Calculated properties

Crystal & Symmetry & Case & Theory & Remark & Result & measured \\
\hline
Heusler ZrNi2Al & - & - & DFT-PBEsol & - & B0 166 GPa & - \\
ReTc3 & P-6m2 & - & DFT (r2SCAN) & - & calculated density 13.91 g/cm3; formation energy with respect to competing phases -7 meV atom⁻¹; cohesive energy (E_coh) 6.59 eV atom⁻¹; electronic DOS g(EF) 0.74 per eV per atom & - \\
CdGeO3 ilmenite & R-3 & - & DFT-PBEsol & - & GH 55.20 GPa; modulus of elasticity (Hill average) 149.1 GPa; elastic constant C11 304.9 GPa; elastic constant C12 145.4 GPa; elastic constant C13 99.66 GPa; elastic constant C33 227.1 GPa & - \\
Fe2VO4 & R3m & - & r²SCAN+U & - & calculated density 4.97 g/cm3; formation energy with respect to competing phases 49 meV atom⁻¹ & - \\
CsZnPS4 & I-4 & - & DFT-PBEsol & - & calculated Eg 2.61 eV & - \\
CsHgCl2F & I4/mcm & - & r²SCAN+rVV10 & - & mean atomic volume 26.3 Å3/atom & - \\
TaS2 & R-3m & 2D sheet, 3-layer-thick film & PBE+D3(BJ) & - & cleavage energy 0.56 J/m^2 & - \\
YRhGeH & P4/nmm & - & isotropic Eliashberg theory in PBEsol & - & Tc (isotropic Migdal–Eliashberg) 0.8 K & - \\
MnNiGaSb & P3m1 & - & r²SCAN+rVV10 & - & formation energy -0.22 eV atom⁻¹ & - \\
rock-salt YS & Fm-3m & +2% uniaxial strain along [110], other dimensions held & DFT-PBEsol & - & DOS within ~0.2 eV of EF 0.449 states/eV per atom; average Fermi velocity 8.738 10⁵ m/s; unscreened plasma energy averaged over polarisation directions 6.835 eV; mean ρ0 × λ over crystal directions 9.967 10⁻¹⁶ Ω m²; strain energy 3.850 meV atom⁻¹; σ (uniaxial, tension positive) 3.043 GPa & - \\
Li3Ni4O7 & R3 & - & r²SCAN+U+rVV10 & - & calculated density 5.20 g/cm3; formation energy with respect to competing phases 23 meV atom⁻¹ & - \\
CaF2 & Fm-3m & +2% biaxial strain in the (111) plane & DFT-PBEsol & - & calculated direct band gap 7.328 eV & unstrained CaF2 (Fm-3m): smallest direct gap = 12.1 eV (far-UV reflectance) \\
fcc Ca & - & - & DFT (r2SCAN) & - & electrical resistivity at 300 K 5.9 μΩ·cm & resistivity = 3.43 μΩ cm (293 K) \\
Ti3InH & P6_3/mmc & - & DFT-PBEsol & - & calculated density 6.10 g/cm3; electronic DOS g(EF) 0.91 per eV per atom & - \\
Al3P2N & Imm2 & - & DFT (LDA) & doubtful: the gap is so narrow that the bands may be inverted & effective mass of electrons 0.33 m_e & - \\
KBaAg2O4 & P4/mmm & - & DFT (r2SCAN) & the crystal is unstable & energy cost of O2 loss -0.28 eV per molecule & - \\